Calculated properties

La3AgGeS7 (space group P63), electrons; HSE06 + SOC; maximum power factor divided by relaxation time at 300 K: 7.1 ×10¹⁰ W/(m K² s); maximum power factor divided by relaxation time at 600 K: 13 ×10¹⁰ W/(m K² s); maximum power factor divided by relaxation time at 900 K: 17 ×10¹⁰ W/(m K² s)
Fe2P5O15 (space group Pc, monoclinic); HSE; max abs(m) in Fe atomic spheres: 4.11 μB
L12 Cu3Al; r²SCAN; incompressibility: 152 GPa
Sr2AsCl (space group R-3m), +2% biaxial strain in the (0001) plane; PBEsol+D3; strain energy: 4.114 meV atom⁻¹; mean in-plane normal stress in the tension-positive convention: 1.105 GPa
Mn2HTeBr (space group I4mm, tetragonal); r²SCAN+rVV10; net magnetization: 0.0 μ_B/atom
AlB2N3 (space group I-4m2, tetragonal), biaxial ε∥ = +2.25%, (110) plane; HSE06+BSE; binding energy of the lowest Q = 0 exciton: 0.313 eV; index of refraction at 589 nm (excitons included): 2.194
TiGe2O6 (space group C2/c, monoclinic), substitutional Cl impurity at the O site, at (0.13, 0.48, 0.94), Wyckoff 8f; r²SCAN with HSE06 band edges (remark: further charges may be stable); transition level ε(+1/0) measured from the VBM: 3.92 eV; donor ionization energy (+1/0): 1.21 eV
Na3Sc3RuO8 (space group R-3m, rhombohedral); HSE; theoretical VBM–CBM gap: 2.0 eV
Mg7Mn2V3O12 (space group P-1); r²SCAN+U; largest site-resolved magnetic moment: 4.19 μB; μ0M: 0.00 T; lowest energy among non-FM spin configurations, referenced to FM: -143 meV per magnetic atom
Fe7Ga (space group I4/mmm, tetragonal); PBEsol+SOC; density of states within about 0.2 eV of the Fermi energy: 0.752 states/eV per atom; max. atomic spin moment ms: 2.397 μB; highest atom-resolved orbital moment mL in absolute value: 0.058 μB
CsK2Ho(PO4)2 (space group P-3m1); r²SCAN; heat capacity per unit mass at constant volume and 298 K: 0.452 J/g·K
orthorhombic ZnSb (space group Pbca); r²SCAN+D4; longitudinal sound speed: 4.05 km/s; transverse sound speed cT: 2.36 km/s; Debye temperature: 269 K; vs expt.: longitudinal speed of sound 3.91 km/s (at room temperature, from ultrasonic elastic constants), transverse speed of sound 2.206 km/s (polycrystal, 295 K, ultrasonic pulse-echo), Debye temperature 248 K (orthorhombic ZnSb, single crystal, calorimetric, heat capacity)
Nb3Hf2Ta3C8 (space group P2/m, monoclinic); r²SCAN; mean atomic volume: 11 Å³ per atom
CoFe5 (space group Amm2, orthorhombic); HSE; density of states within about 0.2 eV of the Fermi energy: 0.440 states/eV per atom; spin polarization P close to the Fermi level: -55.36 %; max. atomic spin moment ms: 2.962 μB
CsMgMnBr5 (space group C2/c, monoclinic); r²SCAN+U+rVV10; E above hull: 84 meV atom⁻¹; mass density: 3.84 g/cm3
Mn3In4Cl10 (space group I4/mmm, tetragonal); r²SCAN+U+rVV10; E above hull: 33 meV atom⁻¹; mass density: 3.69 g/cm3
cadmium silicon arsenide (space group P-4m2, tetragonal); DFT-LDA; frequency of the lowest Γ-point optical mode (negative values denote imaginary frequencies): 49.20 cm^-1
Sr4Zr4O11 (space group Pm); r²SCAN; 11 component of the elastic stiffness tensor in Voigt notation: 257 GPa; 12 component of the elastic stiffness tensor in Voigt notation: 85.2 GPa; 13 component of the elastic stiffness tensor in Voigt notation: 100 GPa; 22 component of the elastic stiffness tensor in Voigt notation: 212 GPa; 23 component of the elastic stiffness tensor in Voigt notation: 79.9 GPa; 33 component of the elastic stiffness tensor in Voigt notation: 266 GPa
Cd2HgSTe2 (space group I-4m2, tetragonal); GGA-PBEsol (remark: without LO-TO splitting); highest-frequency Γ mode without LO–TO splitting: 232 cm^-1
V5CoIr4 (space group P4/mmm, tetragonal); r²SCAN; net magnetization: 0.2 μ_B/atom
Sr2Sb (space group I4/mmm, tetragonal); r²SCAN+rVV10; plasma energy: 1.12 eV; root-mean-square Fermi velocity: 2.61 ×10⁵ m/s; λ × ρ0: 109 ×10⁻¹⁶ Ω m²; plasma frequency along the direction where it is lowest: 0.46 eV; largest principal value of ωp: 1.33 eV; ρλ along the most favorable axis: 78.9 ×10⁻¹⁶ Ω m²
cupric oxide (space group Cmce, orthorhombic); DFT-LDA; density of states within about 0.2 eV of the Fermi energy: 0.826 states/eV per atom
Ag(100) [Fm-3m]/Ba4As2O(001) [I4/mmm]; r²SCAN+rVV10 with HSE06 band edges (remark: this method failed a lab check: a barrier's change between two metals on one substrate); Schottky barrier height for electrons: 0.260 eV; Schottky barrier height for holes: 0.873 eV
BaCN2 (space group R-3c); r²SCAN; mean atomic volume: 20 Å³ per atom
V2Rh5Ga2Al (space group R-3m, rhombohedral), double counting: fixed, bands: r2scan, kelvin: 600; r²SCAN+DMFT at 600 K with a fixed double counting; minimum of the magnetic-ion character at the VBM and at the CBM (DMFT, 0 if gapless or if the gap is set by a wide band): 0.00 %
Au3SeF (space group Pmma, orthorhombic); r²SCAN+rVV10; mean atomic volume: 25 Å³ per atom
C6H20Cl2N4O4S (space group C2/c); r²SCAN+rVV10; formation energy per atom: -0.4 eV per atom
RhSbTe (space group P213, cubic); r²SCAN+rVV10; mass density: 8.81 g/cm3; E_compound − E_competing phases: -66 meV atom⁻¹; cohesive energy per atom: 4.24 eV per atom; vs expt.: RhSbTe (pyrite type): density 8.96 g/cm³ (298 K, X-ray density)
LaCr2Si2C (space group P4/mmm, tetragonal); r²SCAN; incompressibility: 142 GPa
SrY5Mg6 (space group Immm, orthorhombic); r²SCAN; shear modulus of elasticity: 22.9 GPa; Young's modulus: 57.6 GPa; Poisson ratio: 0.26; mass density: 3.23 g/cm3; B: 39.2 GPa; universal elastic anisotropy (AU): 2.7
Ba2SrO3 (space group Immm, orthorhombic), substitutional N impurity at the O site, defect at 2d (0.5, 0, 0.5), synthesis conditions under which it forms most readily; r²SCAN with HSE06 band edges; defect formation energy at the valence band maximum (q = 0): 1.19 eV; defect formation energy at the valence band maximum (q = -1): 3.40 eV
Ga5P3Se3 (space group Pmm2, orthorhombic), Se self-interstitial, optimal growth conditions for forming the defect; r²SCAN with HSE06 band edges (remark: further charges may be stable); formation energy for EF in the middle of the band gap: 2.08 eV